Simulation summary

NaTl2AlF6 [Fm-3m]; r2SCAN meta-GGA; D_calc 6.63 g/cm³; E_compound − E_competing phases -33 meV/atom; atomisation energy per atom 4.40 eV per atom
aluminum-doped 4H-SiC with a doping concentration of 10^20.2 cm⁻³, annealed at 1950 °C after growth at 2200 °C, an anion share of 1 and a hydrogen pressure of 10^−2.5 bar; VASP (PBEsol with hybrid band edges) (remark: hydrogen from H2 or its compound with the anion, whichever gives it the lower chemical potential); log₁₀ of the hole density in cm⁻³ 17.84; log10 of the compensating charge concentration in cm⁻³ 17.87; log10 concentration at the solubility limit (at./cm³) 20.36; supersaturation of the dopant -0.126 eV
Li5BaAu [P4/mmm]; r2SCAN+rVV10; D_calc 3.73 g/cm³; E_compound − E_competing phases 73 meV/atom; atomisation energy per atom 2.17 eV per atom; density of states at the Fermi energy 0.65 per eV per atom
CoIr [R-3m], (2+2) SL; DFT (PBE); DOS near E_F (about ±0.4 eV) 1.253 states/eV per atom; near-E_F spin polarization -27.72 %; maximum local spin moment 1.673 μ_B; intraband plasma frequency ω_p (isotropic average) 6.849 eV; ħω_p,ab 7.182 eV; unscreened plasma frequency along c 6.130 eV
cubic ZnS, +2% biaxial (001) strain at constant perpendicular cell length; HSE06@PBE; calculated bandgap 3.1 eV; vs experimental value: unstrained ZnS (β, zincblende, F-43m): band gap = 3.84 eV
Pt3Te2 [I4/mmm], two-dimensional crystal, number of layers: 1; PBE+D3(BJ); cleavage energy E_cl 0.7 J/m²
ZnTe grown at 800 °C (anion share 0.5) with As at a doping level of 10^17.3 cm⁻³; our DFT code (r2SCAN); log₁₀ of the hole density in cm⁻³ 18.02; supersaturation of the dopant -0.959 eV
InAlN2 [P3m1], -0.8% biaxial strain in the (0001) plane; DFT (PBEsol); C33 348.9 GPa; C44 60.39 GPa; elastic strain energy 1.699 meV/atom; average in-plane stress (σ_xx + σ_yy)/2 (tensile > 0) -2.605 GPa; polycrystalline Poisson's ratio ν (Hill average) 0.304; aggregate compressional wave velocity V_P 6.997 km s⁻¹
Li3Ca2MgAs3 [R3m]; r2SCAN+rVV10 (remark: without LO-TO splitting); highest optical phonon frequency at Γ 452 cm⁻¹
MoReS4, two-dimensional crystal; DFT (PBE); DOS near E_F (about ±0.2 eV) 0.547 states/eV per atom
WS2 [P63/mmc], +2.4% biaxial strain parallel to (0001); optB88-vdW (remark: without LO-TO splitting); highest optical phonon frequency at Γ 413 cm⁻¹; vs experimental value: WS2 (P63/mmc): highest zone-centre phonon = 438 cm⁻¹ (at 300 K, by infrared reflectance, on a pressed pellet)
IrI3 [C2/m]; r2SCAN+rVV10; net magnetic moment μ 0.0 Bohr magnetons per atom
GaBP2 [P3m1], +2% biaxial strain parallel to (0001); PBEsol+D3; volume 16 Å^3/atom
Li3As [P63/mmc]; DFT (PBEsol); a 4.357 angstrom; length of lattice vector c 7.778 angstrom; D_calc 2.487 g/cm³; mean nearest-neighbour distance 2.544 angstrom; shortest bond length from Li to its first coordination sphere 2.516 angstrom; maximum first-shell bond length around lithium 2.839 angstrom; vs experimental value: a = 4.39, c = 7.81 Å (Na3As type), density = 2.42 g/cm³ (Na3As type)
CaMg2As2 [P-3m1], external pressure of 3 GPa; DFT (PBEsol); min. optical phonon freq. at Γ (imag. as negative) 117.5 cm⁻¹; mean high-frequency relative permittivity 9.136; direction-averaged lattice contribution to the thermal conductivity at 300 K 7.707 W/mK; lattice thermal conductivity perpendicular to the c axis at 300 K 7.804 W/mK; c-axis lattice thermal conductivity at 300 K 7.511 W/mK; mean phonon thermal conductivity κ_ph at 300 K, excluding phonon-isotope scattering 7.795 W/mK
Mo5As4 [I4/m]; r2SCAN meta-GGA; volume 17 Å^3/atom